Calculated properties

Compound	Symmetry	Case	Functional	Remark	Result	observed
Ag2HgSiTeSe3	No. 8	-	r2SCAN + spin-orbit coupling	The undoped crystal's own electrons and holes change the coefficient by 10 μV/K or more up to 10¹⁹ per cm³ at 600 K and up to 10²⁰ at 900 K, and the second set's often at heavier doping and lower temperature too. Those values, of which some even have their sign reversed, hang on the gap, and on giving electrons and holes the same relaxation time. r2SCAN usually makes a gap too narrow. HSE06 gives these bands a gap of 0.81 eV	undoped Seebeck coefficient at 300 K in the density-of-states scattering model -512 uV/K; undoped Seebeck coefficient at 600 K in the density-of-states scattering model -240 uV/K; undoped Seebeck coefficient at 900 K in the density-of-states scattering model -157 uV/K	-
Sb2OSeS	C2/m	-	r2SCAN+rVV10	-	electron effective mass 0.36 m₀	-
AgMg(CO3)2	P-1	-	DFT-r2SCAN	-	main component V_zz of the EFG tensor at C 2.91 ×10²¹ V/m²; C quadrupolar asymmetry parameter η_Q 0.26	-
MnGeO3	Pbca	-	PBE0	-	μ_spin(Mn) 4.22 μB	ordered moment 4.27 μB (orthopyroxene (enstatite type), for Mn, 4.2 K, first Mn sublattice, neutron diffraction)
Zr2TiGa	P4/mmm	-	SevenNet-l3i5 (machine-learned potential)	without LO-TO splitting	highest-frequency Γ mode without LO–TO splitting 191 1/cm	-
Ba(OH)Br·2H2O	No. 129	-	r2SCAN+rVV10	without LO-TO splitting	highest-frequency Γ mode without LO–TO splitting 3839 1/cm	-
MnZr(AsO4)2	No. 119	calculated at 600 K	r2SCAN+U	-	intragranular κ_lat along the a axis (grain size 100 nm) 2.8 W/m-K; single-grain lattice thermal conductivity κ_l (b axis, 100 nm grain) 2.8 W/m-K; c-axis κ_ph within one 100 nm crystallite 3.5 W/m-K	-
monoclinic KLuW2O8	-	-	BEEF-vdW	-	lattice parameter along the a axis 10.882 Å; cell length b 10.354 Å; lattice constant c 7.684 Å; unit cell parameter beta 131.25 deg	a = 10.576, b = 10.214, c = 7.487 Å (single crystal, single-crystal X-ray diffraction, on the paper's own axes)
Mg6AuIn2	No. 189	-	DFT-r2SCAN	-	bare Drude plasma energy 5.37 eV; lowest principal unscreened plasma frequency 4.85 eV; ħω of the lowest plasmon 10.74 eV; plasmonic quality factor −ε_1/ε_2 at 633 nm 0.94; solar absorptance of an opaque sample 23 %; luminous transmittance of a 10 nm thick film 15 %	-
CaGa2Te4	Cccm	at 600 K	r2SCAN+rVV10	-	median mean free path Λ of thermal energy carriers 11 nm; median phonon group velocity (heat-carrying modes) 1.8 km s⁻¹; median lifetime of heat-carrying phonons 5.4 ps	-
Ca2Pd5Cu2Ag	No. 127	-	DFT-r2SCAN	-	CIELAB lightness 79; a* coordinate in CIELAB color space 1; CIELAB b* 5; C* 5	-
Nb4NiGe	No. 124	-	DFT-r2SCAN	-	second-order elastic constant C11 317 GPa; second-order elastic constant C12 124 GPa; second-order elastic constant C13 132 GPa; second-order elastic constant C33 334 GPa; second-order elastic constant C44 114 GPa; second-order elastic constant C66 109 GPa	-
Mg4ZrN4	No. 2	point defect Zr_Mg, most favourable growth environment for this defect, position 2i, (x, y, z) = (0.24, 0.55, 0.93)	r2SCAN with HSE06 band edges	further charges may be stable	formation energy with the Fermi level at midgap -0.77 eV	-
Ba4P2O	Cmce	-	DFT-HSE06	-	computed band gap 1.6 eV	-
Hg2ReO5	No. 2	-	r2SCAN+rVV10	-	hole mass m_h at 14° off the b-axis 1.3 m₀; m* of holes at 15° from the a-axis 5.1 m₀; m* of holes at 19° from the normal to (001) 6.3 m₀	-
Ta2W2O11	R-3m	-	r2SCAN+rVV10	-	nearest-neighbour bond length d(W–O) 1.72 Å; nearest-neighbour bond length d(Ta–O) 1.91 Å	-
Pb2HgS2I2	C2/m	-	r2SCAN shifted to the HSE06 gap + spin-orbit coupling	-	refractive index in the long-wavelength limit 2.72; high-frequency relative permittivity 7.41; real refractive index (589 nm) 3.06; optical birefringence (λ → ∞) 0.086; Δn at 589 nm 0.168; absorption threshold for vertical transitions at α = 1 μm⁻¹ 2.57 eV	-
Ca2Pd6GeB	No. 166	-	DFT-r2SCAN	-	imaginary part of the interband dielectric function at 0.5 eV 63; imaginary part of the interband dielectric function at 0.75 eV 40; imaginary part of the interband dielectric function at 1 eV 27; imaginary part of the interband dielectric function at 1.25 eV 20; imaginary part of the interband dielectric function at 1.5 eV 13; imaginary part of the interband dielectric function at 2 eV 19	-
LaY2PuO8	Cmmm	-	DFT-r2SCAN	-	distance to the convex hull 105 meV atom⁻¹; E_coh per atom 6.44 eV per atom; mass density 6.19 g/cm^3; ΔH_f (incl. SOC) -3.316 eV per atom	-
Ca2PtSi3	No. 69	-	DFT-r2SCAN	-	free-carrier plasma frequency 3.20 eV; root-mean-square Fermi velocity 4.95 ×10⁵ m/s; ρ_0 × λ 25.0 ×10⁻¹⁶ Ω m²; ħω_p,min 2.16 eV; highest plasma frequency ω_p in any direction 3.77 eV; product of resistivity and electron mean free path along the most favourable axis 18.4 ×10⁻¹⁶ Ω m²	-
KLi2ScCl6	No. 146	-	r2SCAN + spin-orbit coupling	-	spin-splitting energy ΔE (VB) 20 meV; spin-orbit-induced spin splitting in the conduction band 8 meV	-
K2PbSeTe	No. 11	neutral point defect Te_Se, pure-element reservoirs, 40-atom supercell	MACE-MPA-0+D3(BJ) (machine-learned potential)	-	formation enthalpy 0.6 eV	-
Y4PtAuSe2	No. 10	-	r2SCAN+rVV10	-	abs. cross section per particle volume (small sphere in water, 400–700 nm) 22 μm²/μm³; abs. cross section per particle volume (small sphere in water, 700–1350 nm) 12 μm²/μm³	-
Ta4Pd3Se16	No. 12	-	r2SCAN+rVV10	-	N(E_F) 0.22 per eV per atom	-
Mg2ZnN2	No. 139	-	r2SCAN + spin-orbit coupling	The undoped crystal's own electrons and holes change the coefficient by 10 μV/K or more up to 10¹⁸ per cm³ at 600 K and up to 10¹⁹ at 900 K, and the second set's often at heavier doping and lower temperature too. Those values, of which some even have their sign reversed, hang on the gap, and on giving electrons and holes the same relaxation time. r2SCAN usually makes a gap too narrow. HSE06 gives these bands a gap of 1.33 eV	σ/τ (undoped, 600 K) 0.018 ×10¹⁸ per Ω m s; σ/τ (undoped, 900 K) 0.33 ×10¹⁸ per Ω m s	-
LiNiO2	C2/m	temperature: 300	Boltzmann equation in PET-OMat, on a structure that the potential relaxed and DFT didn't	-	κ_C/(κ_P + κ_C) at 300 K (phonon BTE, ML potential) 3.22 %; fractional four-phonon scattering rate Γ_4/Γ_tot of heat-carrying phonons at 300 K from the Boltzmann transport equation (BTE) using an ML interatomic potential 13.8 %; cutoff MFP giving half of the total lattice thermal conductivity at 300 K by the BTE with a machine-learned force field 8.5 nm; κ_ph(300 K) along a from Boltzmann transport with a machine-learned force field 9.79 W/m-K; κ_L along b at 300 K (BTE, MLIP) 16.12 W/m-K; lattice thermal conductivity along the c axis at 300 K (BTE, MLIP) 4.81 W/m-K	-
Ti2FeH2	I4/mmm	-	SevenNet-l3i5 (machine-learned potential)	-	formation energy -0.4 eV per atom	-
Cd5ZnS4Se2	No. 25	-	SevenNet-0 (machine-learned potential)	-	polycrystalline shear modulus in the Voigt-Reuss-Hill approximation 14.17 GPa; VRH Young's modulus 38.89 GPa; ν_VRH 0.373; polycrystalline P-wave velocity 3.812 km s⁻¹; polycrystalline transverse sound velocity 1.716 km s⁻¹; Θ_D (elastic) 193.8 K	-
C6H3N5	P21/c	-	r2SCAN+rVV10	-	mean net atomic charge of C from Bader analysis 0.43 e; mean net atomic charge of H from Bader analysis 0.16 e; mean net atomic charge of N from Bader analysis -0.61 e	-
Cs3V2Cl9	No. 194	-	r2SCAN+U+rVV10 and HSE06	-	high-frequency relative permittivity 3.00; lattice contribution to the static dielectric constant 2.49; n 1.73; birefringence 0.010; sub-gap reflectivity R 0.072; optical polarizability 37.9 Å³ per formula unit	-
SrAg2ZnF8	P-1	-	DFT-r2SCAN	-	second-order elastic constant C45 -4.4 GPa; second-order elastic constant C46 -3.1 GPa; second-order elastic constant C56 -3.0 GPa	-
CaRh4Ga6	No. 187	-	DFT-r2SCAN	-	V/N 16 Å³ per atom	-